| Compound | Symmetry | System | Method | Volume per atom [Å^3/atom] | measured |
|---|---|---|---|---|---|
| LaPtSnH2 | P6_3/mmc | - | r²SCAN | 16.1 | - |
| BeGa2SnAs4 | Pmn2_1 | - | r²SCAN | 22.5 | - |
| HoUSe4 | C2/m | - | r2SCAN+rVV10 | 29.6 | - |
| Ga2STe2 | Imm2 | +0.75% biaxial strain in the (100) plane | HSE | 29.8 | - |
| BaSi7P10 | P1 | - | r²SCAN | 20.7 | - |
| Rb2KReO4 | I-4 | - | r²SCAN | 20.1 | - |
| ClF5 | Cmc2_1 | - | r²SCAN | 14.5 | - |
| Cu3PSe4 | P-43m | - | SG4 | 20.1 | Cu3PSe4 (Pmn21): volume = 20.45 Å³/atom (diffraction) |